| Crystal | Symmetry | Functional | Result | observed |
|---|---|---|---|---|
| monoclinic Ba$_{2}$O$_{5}$Te | C2/c | r2SCAN shifted to the HSE06 gap | refractive index at long wavelengths 1.91; electronic permittivity 3.65; refractive index at 589 nm 1.94; birefringence at long wavelengths 0.021; birefringence at 589 nm 0.022; Abbe number 39 | - |
| monoclinic Ba$_{2}$Ce$_{3}$O$_{8}$ | C2/m | r2SCAN shifted to the HSE06 gap | refractive index at long wavelengths 1.94; electronic permittivity 3.78; refractive index at 589 nm 1.99; birefringence at long wavelengths 0.146; birefringence at 589 nm 0.166; Abbe number 25 | - |
| rhombohedral CuFe$_{2}$O$_{12}$P$_{3}$ | R$\bar{3}$c | r2SCAN+U shifted to the HSE06 gap | refractive index at long wavelengths 2.71; electronic permittivity 7.35; refractive index at 589 nm 1.23; birefringence at long wavelengths 0.241; birefringence at 589 nm 0.195; onset of direct absorption at 1 per μm 1.09 eV | - |
| monoclinic CdK$_{2}$O$_{7}$P$_{2}$ | C2/c | r2SCAN shifted to the HSE06 gap | refractive index at long wavelengths 1.62; electronic permittivity 2.61; refractive index at 589 nm 1.63; birefringence at long wavelengths 0.018; birefringence at 589 nm 0.019; Abbe number 74 | - |
| dysprosium tin fluoride (DySnF7) | No. 4 | r2SCAN shifted to the HSE06 gap | refractive index at long wavelengths 1.45; electronic permittivity 2.11; refractive index at 589 nm 1.46; birefringence at long wavelengths 0.014; birefringence at 589 nm 0.015; Abbe number 91 | - |
| monoclinic C$_{12}$H$_{10}$Cu$_{2}$N$_{4}$O$_{8}$ | P2$_{1}$/c | r2SCAN+rVV10 shifted to the HSE06 gap | refractive index at long wavelengths 1.80; electronic permittivity 3.23; refractive index at 589 nm 1.85; birefringence at long wavelengths 0.172; birefringence at 589 nm 0.195; Abbe number 18 | - |
| tetragonal Cl$_{10}$K$_{4}$OTc$_{2}$ | I4/mmm | r2SCAN+rVV10 shifted to the HSE06 gap | refractive index at long wavelengths 1.91; electronic permittivity 3.63; refractive index at 589 nm 1.99; birefringence at long wavelengths 0.159; birefringence at 589 nm 0.242; Abbe number 12 | - |
| monoclinic BrNdS | P2$_{1}$/c | r2SCAN+rVV10 shifted to the HSE06 gap | refractive index at long wavelengths 2.24; electronic permittivity 5.02; refractive index at 589 nm 2.34; birefringence at long wavelengths 0.126; birefringence at 589 nm 0.156; Abbe number 17 | - |
| triclinic Na$_{6}$P$_{4}$O$_{10}$·4H$_{2}$O | P$\bar{1}$ | r2SCAN shifted to the HSE06 gap | refractive index at long wavelengths 1.59; electronic permittivity 2.52; refractive index at 589 nm 1.61; birefringence at long wavelengths 0.058; birefringence at 589 nm 0.070; Abbe number 42 | - |
| Na3Sr2YbSb2As | Amm2 | r2SCAN+rVV10 shifted to the HSE06 gap | refractive index at long wavelengths 2.69; electronic permittivity 7.26; refractive index at 589 nm 2.92; birefringence at long wavelengths 0.135; birefringence at 589 nm 0.367; onset of direct absorption at 1 per μm 1.55 eV | - |
| Ba2InSbO6 | Fm-3m | r2SCAN shifted to the HSE06 gap | refractive index at long wavelengths 1.99; electronic permittivity 3.95; refractive index at 589 nm 2.04; onset of direct absorption at 1 per μm 3.17 eV; theoretical onset above band gap 0.55 eV; onset of direct absorption at 10 per μm 5.47 eV | - |
| monoclinic K$_{3}$Pu$_{2}$S$_{6}$U | C2/m | r2SCAN+rVV10 shifted to the HSE06 gap | refractive index at long wavelengths 2.96; electronic permittivity 8.77; refractive index at 589 nm 2.21; birefringence at long wavelengths 1.073; birefringence at 589 nm 0.136; onset of direct absorption at 1 per μm 0.78 eV | - |
| monoclinic C$_{5}$H$_{5}$N$_{5}$O$_{5}$ | C2/c | r2SCAN+rVV10 shifted to the HSE06 gap | refractive index at long wavelengths 2.05; electronic permittivity 4.20; refractive index at 589 nm 2.30; birefringence at long wavelengths 0.872; birefringence at 589 nm 1.224; onset of direct absorption at 1 per μm 2.33 eV | - |
| cubic CsLiMoO$_{4}$ | F$\bar{4}$3m | r2SCAN shifted to the HSE06 gap | refractive index at long wavelengths 1.68; electronic permittivity 2.84; refractive index at 589 nm 1.71; Abbe number 35; onset of direct absorption at 1 per μm 6.12 eV; theoretical onset above band gap 0.14 eV | electronic permittivity 2.468 (cubic, point group -43m, single crystal, prism coupling with Sellmeier fit) |
| CeYAsO2 | I4mm | r2SCAN shifted to the HSE06 gap | refractive index at long wavelengths 4.36; electronic permittivity 19.0; refractive index at 589 nm 1.55; birefringence at long wavelengths 1.323; birefringence at 589 nm 0.389; onset of direct absorption at 1 per μm 0.59 eV | - |
| monoclinic CsGeRbSe$_{3}$ | C2/m | r2SCAN+rVV10 shifted to the HSE06 gap | refractive index at long wavelengths 2.08; electronic permittivity 4.32; refractive index at 589 nm 2.19; birefringence at long wavelengths 0.131; birefringence at 589 nm 0.156; onset of direct absorption at 1 per μm 2.83 eV | - |
| monoclinic Ba$_{2}$Cu$_{2}$O$_{3}$ | C2/m | r2SCAN shifted to the HSE06 gap | refractive index at long wavelengths 1.97; electronic permittivity 3.87; refractive index at 589 nm 2.04; birefringence at long wavelengths 0.032; birefringence at 589 nm 0.041; Abbe number 17 | - |
| monoclinic AgNdS$_{3}$Sr | C2/m | r2SCAN shifted to the HSE06 gap | refractive index at long wavelengths 2.43; electronic permittivity 5.91; refractive index at 589 nm 2.62; birefringence at long wavelengths 0.035; birefringence at 589 nm 0.080; onset of direct absorption at 1 per μm 2.50 eV | - |
| monoclinic CrF$_{3}$In | C2/m | r2SCAN+U+rVV10 shifted to the HSE06 gap | refractive index at long wavelengths 2.58; electronic permittivity 6.65; birefringence at long wavelengths 1.467; birefringence at 589 nm 0.752; onset of direct absorption at 1 per μm 1.61 eV | - |
| trigonal F$_{6}$SnTl$_{2}$ | P$\bar{3}$m1 | r2SCAN shifted to the HSE06 gap | refractive index at long wavelengths 1.73; electronic permittivity 2.98; refractive index at 589 nm 1.75; birefringence at long wavelengths 0.025; birefringence at 589 nm 0.028; Abbe number 36 | - |
| rhombohedral O$_{6}$RhSr$_{3}$Y | R$\bar{3}$c | r2SCAN shifted to the HSE06 gap | refractive index at long wavelengths 2.03; electronic permittivity 4.12; refractive index at 589 nm 2.08; birefringence at long wavelengths 0.110; birefringence at 589 nm 0.123; Abbe number 30 | - |
| monoclinic Ca$_{2}$K$_{2}$Se$_{6}$U | C2/m | r2SCAN+rVV10 shifted to the HSE06 gap | refractive index at long wavelengths 2.27; electronic permittivity 5.14; refractive index at 589 nm 2.55; birefringence at long wavelengths 0.143; birefringence at 589 nm 0.283; onset of direct absorption at 1 per μm 2.48 eV | - |
| orthorhombic LiNSr | Pnma | r2SCAN shifted to the HSE06 gap | refractive index at long wavelengths 2.34; electronic permittivity 5.49; refractive index at 589 nm 2.67; birefringence at long wavelengths 0.039; birefringence at 589 nm 0.134; onset of direct absorption at 1 per μm 2.15 eV | - |
| monoclinic NaO$_{2}$Y | C2/c | r2SCAN shifted to the HSE06 gap | refractive index at long wavelengths 1.81; electronic permittivity 3.29; refractive index at 589 nm 1.84; birefringence at long wavelengths 0.050; birefringence at 589 nm 0.054; Abbe number 41 | - |